Simulation summary

Crystal, Space group, System, Method, Remark, Result, expt.
Zn2SiO4-V, Imma, -1.2% biaxial strain in the (100) plane, rigid-ion Morse (force field), -, atomic volume 9 Å³ per atom, unstrained Zn2SiO4 (Imma): volume 9.90 Å³/atom (diffraction)
HgSiSe, P3m1, -, RPA@r²SCAN, doubtful: it includes the strain energy of another functional's geometry, heat of formation 0.1 eV/atom, -
Cd4ZnTe5, I-4, (312) surface, r2SCAN, -, specific surface energy 0.3 J/m^2, -
Ca1 Ni6 Si4, P6̄m2, -, r2SCAN, -, "r2SCAN square-wire resistivity ρ (w = 8 nm, T = 300 K) 26.1 μΩ cm", -